First-principles data

SrAg₄Sb₂ (R3̄m, No. 166) was studied in DFT-r2SCAN, where its G-modulus equals 13.1 GPa, its Young's modulus equals 36.4 GPa, its negative ratio of transverse to axial strain equals 0.39, its density equals 7.68 g/cm3, its K equals 55.9 GPa and its elastic anisotropy (universal index) equals 25.

Within r2SCAN with HSE06 band edges, the V_{Si} defect in BeSiAsP (I2₁2₁2₁, No. 24) (remark: further charges may be stable) is found to have a number of unpaired electrons per defect of charge +2 of 0.00, a number of unpaired electrons per defect of charge +1 of 1 and a number of unpaired electrons per defect of charge 0 of 0.00.

Within DFT-r2SCAN, Sc₄Rh₂InGa (R3̄m, No. 166) is found to have a N_3d(E_F) of Sc in states/(eV·Sc atom) of 0.49, a N_4d(E_F) of Rh in states/(eV·Rh atom) of 0.50, a N_5s(E_F) of In in states/(eV·In atom) of 0.048, a N_5p(E_F) of In in states/(eV·In atom) of 0.32, a N_4s(E_F) of Ga in states/(eV·Ga atom) of 0.035 and a N_4p(E_F) of Ga in states/(eV·Ga atom) of 0.40.

Within DFT-r2SCAN, Ag2W2O7 (P-1) is found to have a ΔE(VB1–VB2) of 0.16 eV.

Within DFT-PBEsol, CaAgBi (F4̄3m, No. 216) is found to have an isotropic aggregate V_P of 3.392 km s⁻¹, a S-wave velocity of the polycrystalline material of 1.851 km s⁻¹ and an elastic Debye temperature θ_D of 205.2 K. When CaAgBi (P63mc) is measured, the Debye temperature is 185 K (single crystal, calorimetric, low-temperature Cp/T fit with T^3 and T^5 terms).

Sc₈CO₃N₃ (R3̄m, No. 166) was studied in DFT-r2SCAN, where its imaginary part of the interband dielectric function at 3 eV equals 3.3 and its imaginary part of the interband dielectric function at 5 eV equals 5.5.

CoNi₂AgN (P4/mmm, No. 123) was studied in DFT-r2SCAN, where its absolute value of eQV_zz/h at the nickel nucleus equals 14.2 MHz, its maximum nickel nuclear quadrupole resonance (NQR) frequency equals 7.88 MHz, its electric field gradient V_zz at Ag equals -1.50 ×10²¹ V/m², its silver electric field gradient (EFG) asymmetry parameter equals 0.00, its electric field gradient V_zz at N equals -1.06 ×10²¹ V/m² and its nitrogen electric field gradient (EFG) asymmetry parameter equals 0.00.

Within vdW-DF3-opt2, Ta₂Sn (I4/mmm, No. 139) is found to have a magnetization M of 0.0 Bohr magnetons per atom.